Computed values

Calculations on orthorhombic InGa$_{3}$AlP$_{3}$As$_{2}$ (C222) with PET-OMAD-S (machine-learned potential) yield a longitudinal sound velocity v$_{l}$ (polycrystalline) of 5.160 km/s, a polycrystalline shear wave velocity of 2.868 km/s and an elastic-constant Debye temperature T$_{D}$ of 338.4 K.
With r2SCAN, we obtain for MnPd3Ni4 (I4/mmm) a longitudinal sound velocity v$_{l}$ (polycrystalline) of 5.410 km/s, a polycrystalline shear wave velocity of 2.853 km/s and an elastic-constant Debye temperature T$_{D}$ of 406.8 K.
With PBEsol, we obtain for B6As5Sb (Pm) a longitudinal sound velocity v$_{l}$ (polycrystalline) of 7.306 km/s, a polycrystalline shear wave velocity of 4.654 km/s and an elastic-constant Debye temperature T$_{D}$ of 627.1 K.
Calculations on orthorhombic HgZnCd$_{2}$Te$_{4}$ (Pmm2) with PBEsol yield a longitudinal sound velocity v$_{l}$ (polycrystalline) of 3.180 km/s, a polycrystalline shear wave velocity of 1.582 km/s and an elastic-constant Debye temperature T$_{D}$ of 165.5 K.
Calculations on Cs2SrZnBr6 (Fm-3m) with MACE-MPA-0 (machine-learned potential) yield a longitudinal sound velocity v$_{l}$ (polycrystalline) of 2.879 km/s, a polycrystalline shear wave velocity of 1.494 km/s and an elastic-constant Debye temperature T$_{D}$ of 149.4 K.
Calculations on orthorhombic TaNbNi (Cmmm) with PBEsol yield a longitudinal sound velocity v$_{l}$ (polycrystalline) of 4.963 km/s, a polycrystalline shear wave velocity of 2.377 km/s and an elastic-constant Debye temperature T$_{D}$ of 321.9 K.
With MACE-MPA-0 (machine-learned potential), we obtain for cubic V$_{2}$MoMn (F-43m) a longitudinal sound velocity v$_{l}$ (polycrystalline) of 6.365 km/s, a polycrystalline shear wave velocity of 2.965 km/s and an elastic-constant Debye temperature T$_{D}$ of 419.7 K.
With PBEsol, we obtain for Nb4W2SiGe3 (Amm2) a longitudinal sound velocity v$_{l}$ (polycrystalline) of 5.894 km/s, a polycrystalline shear wave velocity of 3.272 km/s and an elastic-constant Debye temperature T$_{D}$ of 433.5 K.
Calculations on cubic Be$_{4}$FeSi (F-43m) with PET-OMat-S (machine-learned potential) yield a longitudinal sound velocity v$_{l}$ (polycrystalline) of 9.861 km/s, a polycrystalline shear wave velocity of 6.433 km/s and an elastic-constant Debye temperature T$_{D}$ of 1034 K.
Calculations on Co4Al5Si3 (P-43m) with r2SCAN yield a longitudinal sound velocity v$_{l}$ (polycrystalline) of 7.083 km/s, a polycrystalline shear wave velocity of 3.591 km/s and an elastic-constant Debye temperature T$_{D}$ of 499.8 K.
Calculations on Pd with MACE-MPA-0 (machine-learned potential) yield a longitudinal sound velocity v$_{l}$ (polycrystalline) of 4.214 km/s, a polycrystalline shear wave velocity of 2.016 km/s and an elastic-constant Debye temperature T$_{D}$ of 270.6 K. Experiment gives it a longitudinal speed of sound of 4.599 km/s (298 K, quasi-isotropic), a transverse speed of sound of 1900 m/s (fcc) and a Debye temperature of 278.3 K (polycrystal, calorimetric, Heat capacity at 1.4-4.2 K).
Calculations on RbKNaSb (P-6m2) with r2SCAN yield a longitudinal sound velocity v$_{l}$ (polycrystalline) of 3.090 km/s, a polycrystalline shear wave velocity of 1.813 km/s and an elastic-constant Debye temperature T$_{D}$ of 175.5 K.
Calculations on tetragonal HfNbMn$_{2}$ (P4/mmm) with BEEF-vdW yield a longitudinal sound velocity v$_{l}$ (polycrystalline) of 5.307 km/s, a polycrystalline shear wave velocity of 2.781 km/s and an elastic-constant Debye temperature T$_{D}$ of 374.8 K.
Calculations on rhombohedral CaFeBiHfO$_{6}$ (R3) with PBEsol (remark: not the ground state) yield a longitudinal sound velocity v$_{l}$ (polycrystalline) of 5.219 km/s, a polycrystalline shear wave velocity of 2.509 km/s and an elastic-constant Debye temperature T$_{D}$ of 355.5 K.
Calculations on cubic MgNbRuIr (F-43m) with PET-OMAD-S (machine-learned potential) yield a longitudinal sound velocity v$_{l}$ (polycrystalline) of 5.566 km/s, a polycrystalline shear wave velocity of 3.061 km/s and an elastic-constant Debye temperature T$_{D}$ of 412.1 K.